Computed values

* C₁₂H₄F₄Cl₂O₂ in P1̄, #2: LDA theoretical band gap 1.05 eV
* Na₂MnGe₂Se₆ in I4/mcm, #140: AM05 volume 26.6 Å³/atom [measured: volume = 26.19 Å³/atom (153 K, diffraction)]
* a-Al₀.₇B₀.₃O₁.₂₉N₀.₁₄/GaN interface: r²SCAN (remark: a learned potential made the glass) insulator density 2.446 g/cm³, insulator's optical permittivity 2.492
* Nb2Cr3Mo in R-3m: PET-OMat-S (machine-learned potential) bulk modulus 211 GPa
* Cs₂Ce₂NpS₆ in C2/m, #12: r2SCAN+rVV10 magnetic moment 0.45 μB/atom
* AgBiNiTeO₆ in Pc, #7: r2SCANh largest atomic moment 1.71 μB, magnetisation 0.00 T, lead of parallel spins over the best other order -7 meV per magnetic atom
* K2NiF4-type Sr₂VO₄, -0.5% (100) biaxial strain: PBEsol magnetic moment 0.12 μB/atom
* ZnGa₆Sn in P1̄, #2: r²SCAN states at Fermi level with spin-orbit coupling 0.33 per eV per atom